Calculated properties

At the r²SCAN+U shifted to the HSE06 gap level, Sr2CoWO6 (space group C2/m) shows a refractive index at long wavelengths of 2.15, an electronic permittivity of 4.62, a refractive index at 589 nm of 2.23, a birefringence at long wavelengths of 0.012, a birefringence at 589 nm of 0.013 and a Abbe number of 19.
According to GGA-PBE, Ca1 Ir1 O3 (space group Cmcm, No. 63) (remark: in its own antiferromagnetic order) has a net moment of 0.0 μB/atom. In the lab, Ca1 Ir1 O3 (Cmcm) shows a saturation moment per atom of 0.008 μB (polycrystal, 5 K, SQUID magnetometry).
At the r2SCAN meta-GGA level, Ruddlesden-Popper Sr2SnO4 (space group I4/mmm, No. 139) shows an electronic permittivity of 3.63, an ionic permittivity of 19.0, a refractive index of 1.91, a birefringence of 0.022, a reflectance below the gap of 0.097 and an electronic polarisability of 11.6 Å³ per formula unit.
At the r²SCAN+rVV10 level, the Vac(S)× defect in TlInS2-III shows a change of the net moment by a vacancy of 0.00 μB.